First-principles data

- Ba4Zn (I4/m): HSEsol density of states within about 0.2 eV of the Fermi energy 0.948 states/eV per atom
- ilmenite-type TiZnO3, at 300 kelvin: r2SCAN lattice contribution to the thermal conductivity 6.1 W m⁻¹ K⁻¹, κ_lat without phonon-isotope scattering 6.2 W m⁻¹ K⁻¹, lattice thermal conductivity at a grain size of 100 nm 4.2 W m⁻¹ K⁻¹, lattice thermal diffusivity (D_lat) 2.0 mm²/s, volumetric heat capacity at constant volume 3.08 MJ/(m³ K), mode-heat-capacity-weighted average anharmonic linewidth as a percentage of frequency 3.2
- monoclinic La6SbAs2S3 (No. 12): r2SCAN+rVV10 (remark: metallic, and in good metals electrons carry most of the heat) Pugh ratio (K/G) 1.76, longitudinal speed of sound 4.73 km/s, shear sound velocity 2.69 km/s, average elastic wave velocity vm 2.99 km/s, θD 292 K, minimum lattice thermal conductivity κ_min 0.61 W m⁻¹ K⁻¹
- tetragonal AlFeCo2 (No. 123): BLYP density of states within about 0.2 eV of the Fermi energy 0.398 states/eV per atom, ⟨vF⟩ 4.000 10⁵ m/s, electron spin polarization in an energy window around EF 14.91 %, maximum atom-resolved spin moment 2.733 μB [measured: CoFe0.5Al0.5 (Pm-3m): ordered moment 2.68 μB (film, 10 nm, for Fe, 300 K, XMCD sum rules)]
- orthorhombic MoAs2 (No. 36), (001) plane strained biaxially by -1%: PBEsol density of states within about 0.2 eV of the Fermi energy 0.196 states/eV per atom, elastic strain energy 3.258 meV/atom, average in-plane normal stress (+ tensile, − compressive) -3.071 GPa
- cubic Sc4C3 (No. 220), inner-shell 1s electrons of C atoms, reference: graphite, in space group 194: r2SCAN BE relative to the VBM 281.50 eV, binding energy shift ΔEB -2.90 eV, initial-state BE shift -1.71 eV, core-level shift due to final-state effects -1.19 eV
- tetragonal NpRb2O4 (No. 139): r2SCAN+U formation energy from the elements -2.7 eV/atom
- orthorhombic Y2BaS4 (No. 63), at 600 kelvin: r2SCAN+rVV10 a-axis lattice thermal conductivity of a single 100 nm grain 1.8 W m⁻¹ K⁻¹, κL along b in a single 100 nm grain 0.99 W m⁻¹ K⁻¹, c-axis κph within one 100 nm crystallite 1.1 W m⁻¹ K⁻¹
- Ca5AgGa2 (I4/mcm): r2SCAN reflectivity (450 nm) 64 %, reflectivity (550 nm) 68 %, reflectivity (633 nm) 66 %, reflectivity (650 nm) 65 %
- trigonal BaSb2O6 (No. 162), native Sb interstitial: r2SCAN with HSE06 band edges (remark: further charges may be stable) number of unpaired electrons in the +5 charge state 0.00, number of unpaired electrons in the +3 charge state 0.00, number of unpaired electrons in the +2 charge state 1, number of unpaired electrons in the +1 charge state 0.00
- tetragonal Pt2TaTi (No. 123): r2SCAN Fermi-level density of states 0.69 per eV per atom
- Ca3Pd8Ga (R3m): r2SCAN distance between nearest palladium atoms 2.66 angstrom, Pd–Ga nearest-neighbor distance 2.68 angstrom, Ca–Pd nearest-neighbor distance 2.99 angstrom
- orthorhombic IrCa2Si (No. 38): r2SCAN ε′(633 nm) -5.7, absorptive part ε2 of the complex permittivity for 633 nm light 19
- Ni2Si3 (P63/mmc), on the lattice of Pt2Si3: PBEsol lowest ω_opt(Γ) (< 0 if imaginary) 50.11 cm^-1
- interface between CuPd(110) and tantalum(V) nitride (110): r2SCAN+rVV10 equilibrium interfacial distance d0 1.82 angstrom
- MgCoMnO4 (P2/m): r2SCAN+U formation energy from the elements -2.1 eV/atom
- monoclinic VSe3 (No. 11), at 600 kelvin: r2SCAN+rVV10 frequency ω at which the normalized cumulative κL reaches 50% 41 cm^-1, frequency ω at which the normalized cumulative κL reaches 90% 109 cm^-1
- β-CeKF4: r2SCAN+U site-projected magnetic moment of Ce 0.94 μB
- orthorhombic BeHg2Te3 (No. 36): r2SCAN+rVV10 shear modulus 20 GPa, modulus of elasticity 52 GPa
- tetragonal Al3Ga4AgBa2 (No. 115): r2SCAN CIE 1976 lightness 80, CIE a* -2, CIE 1976 b* coordinate 0.00, C*ab 2
- monoclinic Y3Te2S (No. 12): HSE06 computed band gap with SOC 0.00 eV
- tetragonal Rh2CoV (No. 123): r2SCAN Fermi-level density of states 0.61 per eV per atom
- kesterite-type SnHgCu2S4: PET-MAD-S 1.6 (machine-learned potential) atomic volume 21 Å^3/atom
- orthorhombic MoScO4 (No. 60): r2SCAN+U shear modulus 84.9 GPa, modulus of elasticity 221 GPa, Poisson's ratio σ 0.30, D_calc 4.92 g/cm³, inverse volume compressibility 184 GPa, universal anisotropy index A^U 0.56
- Pmmn Cu3Al(001) on I-42d ZnSiAs2(110): r2SCAN+rVV10 (remark: this method failed a lab check: work of separation) ideal work of separation (W_sep) 1.47 J/m^2
- HfTa2Co9 (R-3m): r2SCAN Vzz(Hf) 17.7 ×10²¹ V/m², asymmetry parameter of the electric field gradient at Hf 0.00, Hf quadrupolar coupling magnitude 1444 MHz, max. NQR freq. (Hf) 310 MHz, Vzz(Ta) 14.5 ×10²¹ V/m², asymmetry parameter of the electric field gradient at Ta 0.00
- monticellite (MgCaSiO4) (No. 62), ion: Mn2+, site: Ca: r2SCAN+U, scaled to measurement Mn²⁺ emission energy (r2SCAN+U) 2.233 eV
- Ca2PtSnO6 (P21/c), O vacancy, site 4e at 0.14 0.2 0.45, in the growth that favours it most: r2SCAN with HSE06 band edges formation energy (EF = Eg/2) 2.20 eV
- Ba2SrCa (F-43m): PET-MAD-S 1.6 (machine-learned potential) formation energy from the elements 0.0 eV/atom
- KYO2 (R-3m), (0001) surface, ending in half a plane of K over O, from the bulk band edges: HSE06 (remark: The ionisation energy lies outside the usual range, so it may be wrong) conduction band minimum below the vacuum level -3.4 eV
- monoclinic Nb2Sr2O7 (No. 12): PBEsol static εr 12 [measured: Nb2Sr2O7 (Cmc21): static permittivity 42 (at 100 kHz)]
- Ba2GeO4 (I4/mmm), +2% uniaxial strain along [001]: MACE-MPA-0 (machine-learned potential) lowest ω_opt(Γ) (< 0 if imaginary) 94.96 cm^-1